Calculated properties

Task: estimate the r2SCAN with HSE06 band edges result for a fluorine dopant on an oxygen site in tetragonal ordered Sr₀.₅Ca₀.₅O [I4₁/amd, #141] (remark: further charges may be stable).
Answer: transition level above valence band (+1/0) 5.00 eV and transition level below conduction band (+1/0) 0.02 eV

Task: estimate the DFT-LDA result for the (2 1 0) surface plane of orthorhombic NbPdSi [Pnma, #62].
Answer: work function 4.88 eV

Q: What does r2SCAN with HSE06 band edges give for a-Al₂O₃ with a Ga₃Cu metal gate (remark: a learned potential made the glass; doubtful)?
A: The hole barrier is 4.508 eV.

Task: estimate the r²SCAN result for tetragonal PtRu₂Sc₃ [P4/mmm, #123].
Answer: elastic constant (C11) 265 GPa, elastic constant (C12) 96.2 GPa, elastic constant (C13) 98.0 GPa, elastic constant (C33) 269 GPa, elastic constant (C44) 54.9 GPa and elastic constant (C66) 59.4 GPa

Q: What does HSE give for a film of AlP (100) on ZnSnP₂ (100), lattice match 3 (remark: not checked against measurements)?
A: The valence offset (film less substrate) is -0.75 eV and the conduction offset (film less substrate) is -0.21 eV.

Task: estimate the r²SCAN result for orthorhombic AsGaIn₄Sb₄ [Imm2, #44].
Answer: lowest optical phonon at the zone centre (negative if imaginary) 36.22 cm⁻¹

Task: estimate the r2SCAN+rVV10 result for the (1 1 6) surface plane of chalcopyrite As₂GeMg.
Answer: surface energy 0.85 J/m2

Task: estimate the r²SCAN result for Ba2CaZn3 [Cmmm].
Answer: plasma frequency 3.08 eV, rms Fermi velocity 3.98 ×10⁵ m/s, resistivity times mean free path 21.9 ×10⁻¹⁶ Ω m², lowest plasma frequency 2.79 eV, highest plasma frequency 3.27 eV and resistivity times mean free path along best axis 18.9 ×10⁻¹⁶ Ω m²

Task: estimate the r2SCAN+U+rVV10 shifted to the HSE06 gap result for rhombohedral Ag₂Cl₆MoTl [R3̄, #148].
Answer: refractive index at 589 nm (across c) 2.03 and refractive index at 589 nm (along c) 2.04

Task: estimate the at 0 K, r2SCAN result for BaGa2SiSe6 [P1].
Answer: largest clamped Pockels coefficient r 5.28 pm/V, largest clamped n³r over the permittivity along the field 6.35 pm/V and clamped n³r in the best direction 77.5 pm/V

Task: estimate the r²SCAN result for monoclinic O₅PPdSr [C2/c, #15].
Answer: reflectance (450 nm) 22 %, reflectance (550 nm) 21 %, reflectance (633 nm) 12 % and reflectance (650 nm) 12 %

Q: What does r2SCAN+SOC give for tetragonal AuCuSn [I4/mmm, #139] (uniaxially strained by +1.2% along [100])?
A: The density of states within about 0.2 eV of the Fermi level is 0.290 states/eV per atom.

Task: estimate the r²SCAN result for trigonal BeCd₅S₃Se₃ [P3m1, #156].
Answer: hole mass (harmonic mean over directions) 0.410 m_e

Task: estimate the r²SCAN result for tetragonal Cu₅GeIn [P4/mmm, #123].
Answer: volume 14.2 Å³/atom

Q: What does r²SCAN give for trigonal CdGaGeY [P3̄m1, #164]?
A: The density is 6.40 g/cm³, the energy above competing phases is 44 meV/atom, the cohesive energy is 3.49 eV/atom and the states at Fermi level is 0.30 per eV per atom.

Task: estimate the r²SCAN result for hexagonal Ga₃Pt₂Y [P6/mmm, #191].
Answer: colour CIELAB (L*) 74, colour CIELAB (a*) 3, colour CIELAB (b*) 5 and colour CIELAB (C*) 6

Q: What does PET-OMat-S (machine-learned potential) give for PbMgSeTe [P63mc]?
A: The bulk modulus is 27 GPa.

Q: What does HSE give for orthorhombic AsO₄Pd [Pnc2, #30]?
A: The computed band gap is 1.36 eV.

Q: What does r²SCAN give for rhombohedral AuPd₃Sr₂ [R3̄m, #166]?
A: The states at Fermi level with spin-orbit coupling is 0.42 per eV per atom.

Task: estimate the r2SCAN shifted to the HSE06 gap result for K2NaPuO5 [Immm].
Answer: refractive index at 589 nm (along a) 2.01, refractive index at 589 nm (along b) 1.99 and refractive index at 589 nm (along c) 1.99

Q: What does r²SCAN give for the (101̄2) surface plane of hcp Y [P6₃/mmc, #194]?
A: The surface energy is 1.12 J/m2.

Q: What does DFT-LDA give for rhombohedral ordered In₀.₅Al₀.₅N [R3̄m, #166] (biaxially strained by -0.8% in the (112̄0) plane)?
A: The energy relative to the unstrained cell is 2.053 meV/atom and the mean in-plane stress, positive in tension is -4.064 GPa.

Q: What does r²SCAN give for orthorhombic Li₄N₃V [Ibca, #73]?
A: The nearest neighbours (V–N) is 1.76 Å and the nearest neighbours (Li–N) is 1.97 Å.

Task: estimate the r²SCAN result for tetragonal Al₃CoPt₂ [P4/mmm, #123] (uniaxially strained by +1.5% along [110]) (remark: without LO-TO splitting).
Answer: highest zone-center phonon 354 cm-1

Q: What does r²SCAN give for TiPd3Au2 [Cmmm]?
A: The elastic constant (C11) is 230 GPa, the elastic constant (C12) is 137 GPa, the elastic constant (C13) is 157 GPa, the elastic constant (C22) is 238 GPa, the elastic constant (C23) is 148 GPa and the elastic constant (C33) is 243 GPa.

Q: What does PET-MAD-S 1.6+D3(BJ) (machine-learned potential) give for monoclinic ordered Hf₀.₅Zr₀.₅S₂ [C2/m, #12] (ε = -4.5% along [010], all other strain components zero)?
A: The energy relative to the unstrained cell is 21.59 meV/atom and the uniaxial stress, positive in tension is -6.881 GPa.

Q: What does r²SCAN give for tetragonal CuLaNiSi₂ [I4̄m2, #119]?
A: The resistivity times mean free path, ρλ (along c) is 9.578 10⁻¹⁶ Ω m².

Q: What does r²SCAN give for rhombohedral IrNaO₆Rb₃ [R3̄c, #167]?
A: The formation energy is -1.27 eV/atom.

Q: What does r2SCAN+rVV10 give for Hf₂Te (001) on top of BaMg₂P₂ (0001)?
A: The shortest distance across is 2.64 Å and the interface dipole is 0.42 eV.

Q: What does PBEsol, Reuss's bound, as under hydrostatic pressure give for mullite-type BiMn₂O₅?
A: The bulk modulus is 151 GPa.
In the lab, it shows a bulk modulus of 138 GPa (synchrotron powder XRD in diamond anvil cell).

Q: What does MACE-MPA-0 (machine-learned potential) give for the (110) surface of BaB6 [Pm-3m] (15.0 Å film)?
A: The surface energy is 1.88 J/m2.

Task: estimate the DFT-LDA result for Ba2Sr2Mg4Si3Ge [I4mm].
Answer: computed band gap 0.00 eV